compound & symmetry & system & experiment & theory & result \\
\hline
alpha-diplatinum silicide & - & - & a = 3.948, c = 5.963 Å (diffraction), density 15.196 g/cm³ (α, ZrH2 type, at 34 at.% Si, X-ray density) & PBEsol & lattice constant a 3.929 Å; lattice constant c 5.947 Å; density 15.13 g/cm³; mean distance to the nearest neighbour 2.464 Å; shortest distance from Pt to its first shell of neighbours 2.464 Å; longest distance from Pt to its first shell of neighbours 2.974 Å \\
NaAlSi & P4/nmm & pressurized to 6 GPa & NaAlSi (P4/nmm) at ambient pressure: a = 4.135, c = 7.379 Å (diffraction) & PBEsol & lattice constant a 3.977 Å; lattice constant c 6.957 Å; density 2.356 g/cm³; mean distance to the nearest neighbour 2.637 Å; shortest distance from Al to its first shell of neighbours 2.509 Å; longest distance from Al to its first shell of neighbours 2.509 Å \\
ordered In$_{0.375}$Ga$_{0.375}$Al$_{0.25}$N & Cm & $\mathrm{Pb_{Al}}$ (site 1 of 2), 1 out of 4 & - & PBE & lattice constant a 22.72 Å; lattice constant b 3.368 Å; lattice constant c 5.859 Å; mean distance from the doped site to its 4 nearest neighbours 2.264 Å; change in volume per atom 4.074 % \\
Li & Im-3m & - & a = 3.46 Å (bcc, equilibrium value at absolute zero), density 0.534 g/cm³ (at STP) & PBEsol & lattice constant a 3.428 Å; density 0.572 g/cm³; mean distance to the nearest neighbour 2.969 Å \\
MoVS$_{4}$ & P$\bar{6}$m2 & $\mathrm{Sb_{S}}$ (next to 3 Mo), 1 out of 16 & - & PBE+D3(BJ) & lattice constant a 3.156 Å; lattice constant c 11.78 Å; mean distance from the doped site to its 3 nearest neighbours 2.791 Å; change in volume per atom 0.389 % \\
MoP & P-6m2 & at 16 GPa & MoP (WC type, P-6m2) at ambient pressure: a = 3.23, c = 3.2 Å; MoP (hexagonal, P-6m2) at ambient pressure: density 7.34 g/cm³ (298 K) & PBEsol & lattice constant a 3.131 Å; lattice constant c 3.134 Å; density 7.921 g/cm³; mean distance to the nearest neighbour 2.392 Å; shortest distance from Mo to its first shell of neighbours 2.392 Å; longest distance from Mo to its first shell of neighbours 2.392 Å \\
ZrTa$_{2}$C$_{3}$ & P$\bar{3}$m1 & - & - & PBEsol & lattice constant a 3.186 Å; lattice constant c 7.824 Å; density 11.81 g/cm³; mean distance to the nearest neighbour 2.239 Å \\
WPtS$_{3}$Te & P3m1 & - & - & rev-vdW-DF2 & lattice constant a 3.388 Å; lattice constant c 12.37 Å \\
galena (lead(II) sulfide) & - & - & a = 5.936 Å (galena), density 7.5 g/cm³ (cubic) & PBEsol & lattice constant a 5.902 Å; density 7.732 g/cm³; mean distance to the nearest neighbour 2.951 Å \\
cubic aluminum antimonide & - & pressurized to 2 GPa & AlSb (F-43m) at ambient pressure: a = 6.133 Å; AlSb (zincblende, F-43m) at ambient pressure: density 4.3 g/cm³ (300 K) & PBEsol & lattice constant a 6.085 Å; density 4.384 g/cm³; mean distance to the nearest neighbour 2.635 Å; shortest distance from Al to its first shell of neighbours 2.635 Å; longest distance from Al to its first shell of neighbours 2.635 Å; change in volume -3.369 % \\
HfTi$_{5}$N$_{6}$ & P$\bar{1}$ & $\mathrm{O_{N}}$ (next to 2 Hf and 4 Ti), 1 out of 12 & - & PBEsol & lattice constant a 3.017 Å; lattice constant b 5.233 Å; lattice constant c 7.961 Å; mean distance from the doped site to its 6 nearest neighbours 2.212 Å; change in volume per atom 0.232 % \\
Sr$_{2}$GaTaO$_{6}$ (strontium gallium tantalate) & I4/m & - & a = 5.575, c = 7.895 Å (298 K, diffraction) & PBEsol & lattice constant a 5.541 Å; lattice constant c 7.932 Å; density 7.117 g/cm³; mean distance to the nearest neighbour 2.103 Å \\